DFT results

Al4Ga4Fe7 in P-43m, no. 215, double counting: fixed, bands: pbesol, kelvin: 600
functional: PBEsol+DMFT at 600 K with a fixed double counting
magnetic-ion character at the poorer band edge in DMFT, set to 0 if gapless or if a wide band determines the gap: 0.00 %

SnAg2BaSe2S2 in C2, no. 5
functional: r²SCAN+rVV10
minimum Sn–S interatomic distance: 2.41 angstrom
minimum Ag–S interatomic distance: 2.47 angstrom
minimum Sn–Se interatomic distance: 2.53 angstrom
minimum Ba–S interatomic distance: 3.31 angstrom

amorphous Zr2Al2O7, vanadium atom occupying a zirconium site, averaged over sites
functional: HSE
remark: this method failed its lab check; a learned potential made the glass
effective Hubbard U in charge state 0: 0.98 eV
effective Hubbard U in charge state -1: 1.61 eV

CrRh in Pmma
functional: r²SCAN
interband ε2 at 0.5 eV: 110
interband ε2 at 0.75 eV: 76
interband ε2 at 1 eV: 60
interband ε2 at 1.25 eV: 59
interband ε2 at 1.5 eV: 45
interband ε2 at 2 eV: 28

Mg2ZnO3 in Immm, +1.6% uniaxial strain along [001]
functional: AM05
calculated energy band gap: 2.86 eV

LaSe2 (lanthanum diselenide) in P2_1/c, no. 14
functional: HSE06 + spin-orbit coupling
S (undoped, 600 K): 206 μV/K
S (undoped, 900 K): 168 μV/K

NbGe2 (niobium digermanide) in Fddd, no. 70
functional: GGA-PBEsol
formation energy per atom: -0.41 eV atom⁻¹
lab value: NbGe2 (hexagonal, P6222): formation enthalpy -87.1 kJ/mol (298 K, derived from disproportionation temperature and thermodynamic data)

LaAl4Cm3O12 in R32, no. 155
functional: r²SCAN shifted to the HSE06 gap
n(0): 2.01
high-frequency dielectric constant ε∞: 4.05
n(589 nm): 2.04
long-wavelength refractive-index anisotropy: 0.023
double refraction for 589 nm light: 0.024
Abbe value: 54

AlRhF6 in R-3, no. 148
functional: SCAN+rVV10
remark: doubtful: it includes the strain energy of another functional's geometry
formation energy per atom: -2.88 eV atom⁻¹

Hf2FeLaN4 in Cmcm, no. 63
functional: r²SCAN
minimum Fe–N interatomic distance: 1.95 angstrom
minimum Hf–N interatomic distance: 2.13 angstrom
minimum La–N interatomic distance: 2.46 angstrom

GaAg2Sr in P6_3/mmc, no. 194
functional: r²SCAN
DOS at the Fermi level: 0.45 per eV per atom

AcYbON in Pca2_1, no. 29
functional: r²SCAN
Vzz at the Ac nucleus: -20.1 ×10²¹ V/m²
Ac quadrupolar asymmetry parameter ηQ: 0.61
Vzz at the O nucleus: 0.47 ×10²¹ V/m²
O quadrupolar asymmetry parameter ηQ: 0.55
magnitude of e²qQ/h at the O site: 0.292 MHz
highest O NQR frequency: 0.083 MHz

baddeleyite (zirconium dioxide), gallium atom occupying a zirconium lattice site next to an oxygen vacancy
functional: HSE
charge-state transition level (2-/3-) referenced to the VBM: 5.17 eV
charge-state transition level (2-/3-) under the CBM: 0.04 eV

InAgGeS4 in I-4, no. 82
functional: r²SCAN
Froehlich coupling parameter of the electron polaron: 0.595
polaron binding energy for electrons: 19 meV
electron polaron effective mass: 0.27 m0
hole Fröhlich parameter αh: 1.55
polaron binding energy for holes: 50 meV
h⁺ polaron eff. mass: 2.1 m0

InBa2O3F in P4/nmm, no. 129, indium antisite on the barium site, direct coordinates 0.25 0.25 0.38, Wyckoff symbol 2c
functional: r²SCAN with HSE06 band edges
remark: further charges may be stable
ZPL energy for hole capture by the -1 charge state: 2.06 eV
reorganisation energy λ for hole capture by a centre of charge -1: 1.25 eV
mean phonon energy Eph for capture of a hole by the -1 charge state: 38 meV
Huang–Rhys factor (lower bound) for hole capture in the -1 charge state: 33.2
classical hole capture barrier (q = -1): 0.13 eV
peak emission energy Eem for hole capture at charge -1 (if radiative): 0.80 eV

RuTi in Pnma, no. 62
functional: r²SCAN
formation energy per atom: -0.48 eV atom⁻¹
lab value: RuTi (Pm-3m): formation enthalpy -0.798 eV per atom (by calorimetry)